DFT results

Calculations on ScZr2Sb (Cmcm, No. 63) with r2SCAN meta-GGA yield an absolute value of the nuclear quadrupole coupling constant of antimony of 28.9 MHz and a Sb NQR frequency ν_NQR (highest line) of 8.62 MHz.
Calculations on AsRhF6 (R-3) with SevenNet-l3i5 (machine-learned potential) yield a formation energy from the elements of -1.8 eV per atom.
With r2SCAN+rVV10, we obtain for La3AgSnSe7 (P63, No. 173) (calculated at 300 K) an upper cut-off frequency enclosing 50% of the integrated spectral thermal conductivity κ(ω) for 100 nm grains of 38 cm^-1 and an upper cut-off frequency enclosing 90% of the integrated spectral thermal conductivity κ(ω) for 100 nm grains of 89 cm^-1.
Calculations on Zr6ON (R32, No. 155) with r2SCAN meta-GGA yield a bulk modulus of 139 GPa.
Calculations on ZrH2S (R3m) with r2SCAN meta-GGA yield a Zr 4d orbital occupancy per atom of 2.8, a mean energy of the filled zirconium 4d states measured from the valence band edge of -4.55 eV, a H 1s orbital occupancy per atom of 1.1, a mean energy of the filled hydrogen 1s states measured from the valence band edge of -5.43 eV, a S 3p orbital occupancy per atom of 4.6 and a mean energy of the filled sulfur 3p states measured from the valence band edge of -3.72 eV.
With r2SCAN with HSE06's shift, we obtain for glassy Ge31Se25Sb23Te21 (remark: a learned potential made the glass) a refractive index (1550 nm) of 4.731.
Calculations on cobalt orthovanadate (Cmc21, No. 36) (calculated at 600 K) with r2SCAN+U yield a lattice thermal conductivity (k_L) of 3.5 W/(m·K), an isotopically pure lattice thermal conductivity of 3.5 W/(m·K), a lattice thermal conductivity including grain-boundary scattering (100 nm grains) of 2.8 W/(m·K), a phonon thermal diffusivity D_ph of 1.0 mm²/s, a heat capacity at constant volume (C_v) of 3.43 MJ/(m³ K) and a heat-capacity-weighted anharmonic linewidth-to-frequency ratio in percent of 4.6.
Calculations on Ti2VB6 (P6/mmm, No. 191) with r2SCAN meta-GGA yield an ε′(633 nm) of -0.56 and an imaginary part of the dielectric constant at a wavelength of 633 nm of 26.
With r2SCAN meta-GGA, we obtain for BaPdAu2 (R-3m, No. 166) an unscreened free-electron (Drude) plasma energy of 5.12 eV, a minimum unscreened plasma energy over polarizations of 2.53 eV, a lowest plasmon energy of 20.09 eV, a plasmonic quality factor −ε_1/ε_2 at 633 nm of 0.14, an α_s (opaque sample) of 48 % and a visible light transmission (VLT) through a 10 nm film of 41 %.
Calculations on Pb2TeO5 (C2/c, No. 15) with r2SCAN meta-GGA yield a phonon cutoff frequency of 706 cm^-1, a highest Γ-point LO phonon wavenumber of 706 cm^-1, an average phonon wavenumber of 299 cm^-1, a Θ_D from the first moment of the phonon DOS of 574 K, a largest phonon band gap of 36 cm^-1 and a vibrational zero-point energy of 55.6 meV/atom.
With revTPSS, we obtain for Zr4InBi (Cmmm, No. 65) ((100) plane strained biaxially by +3%) an electronic density of states near the Fermi level (within about 0.2 eV) of 0.715 states/eV per atom.
With r2SCAN+rVV10, we obtain for RbLiNbCl6 (P-31c, No. 163) a mean Bader atomic volume of rubidium of 28.7 Å³, a mean Bader atomic volume of lithium of 3.5 Å³, a mean Bader atomic volume of niobium of 12.1 Å³ and a mean Bader atomic volume of chlorine of 32.5 Å³.
Calculations on Ca3Co4Ga2 (C2/m, No. 12) with r2SCAN+SOC yield a net spin magnetization of 0.29 T.
Calculations on Mg2Zn3SSe4 (R3m) (-0.8% biaxial strain in the (10-10) plane) with r2SCAN meta-GGA yield a frequency of the lowest Γ-point optical mode (negative values denote imaginary frequencies) of 36.68 cm^-1.
Calculations on Zr2InAl (I-4m2, No. 119) with HSE06 hybrid DFT yield an electronic density of states near the Fermi level (within about 0.4 eV) of 0.389 states/eV per atom.
With HSE06 hybrid DFT, we obtain for Rb2O2H2SeCl4 (Cmc21, No. 36) a calculated band gap of 3.8 eV.
Calculations on zirconium(IV) chloride (P2/c, No. 13) (calculated at 300 K) with r2SCAN+rVV10 yield a median speed of heat-carrying phonons along the lowest-κ direction of 1.2 km s⁻¹ and a median lifetime of heat-carrying phonons along the direction of lowest thermal conductivity of 5.7 ps.
Calculations on Sc2Pd3In (P-3m1) with r2SCAN meta-GGA yield an In 5p orbital occupancy per atom of 2.5 and a mean energy of the filled indium 5p states measured from the Fermi level of -2.94 eV.
Calculations on 2H-gallium(III) phosphide with r2SCAN meta-GGA yield a unit-cell edge length a of 3.840 Å and a unit-cell parameter c of 6.335 Å. When GaP (P63mc) is measured, a = 3.842, c = 6.335 Å (nanostructure, synchrotron X-ray diffraction).
With r2SCAN meta-GGA, we obtain for HfRh5Ga4 (P4/mmm, No. 123) a hafnium electric field gradient (V_zz) of -11.0 ×10²¹ V/m², a Hf quadrupolar asymmetry parameter η_Q of 0.00, an absolute value of the nuclear quadrupole coupling constant of hafnium of 898 MHz and a Hf NQR frequency ν_NQR (highest line) of 192 MHz.
Calculations on the (101) surface of Sr2Sn (Pnma) (ending in Sr over Sn) with r2SCAN meta-GGA yield a shift of the outer Sr atoms toward the vacuum, relative to the slab midplane of -0.10 Å.
With r2SCAN+rVV10, we obtain for K2TlAs (Pbcm, No. 57) a plasma frequency of 0.57 eV, a r.m.s. Fermi speed of 1.92 ×10⁵ m/s, an electrical resistivity times electron MFP of 360 ×10⁻¹⁶ Ω m², a lowest Drude plasma frequency of 0.26 eV, a maximum plasma energy ħω_p of 0.84 eV and a ρ_0λ along the best axis of 190 ×10⁻¹⁶ Ω m².
With r2SCAN shifted to the HSE06 gap, we obtain for KTO (Pm-3m, No. 221) a refractive index in the long-wavelength limit of 2.11, a high-frequency relative permittivity of 4.45, a refractive index at a wavelength of 589 nm of 2.18, an Abbe value of 22, a direct absorption edge (α = 1 μm⁻¹) of 4.24 eV and a calculated E_onset − E_g of 0.66 eV. In the lab, it shows a refractive index of 2.24 (cubic, single crystal, at 623 nm) and an electronic permittivity of 4.592.
With r2SCAN meta-GGA, we obtain for MgTaNbO6 (P-31c) a spin-orbit-corrected cohesive energy E_coh of 6.59 eV per atom.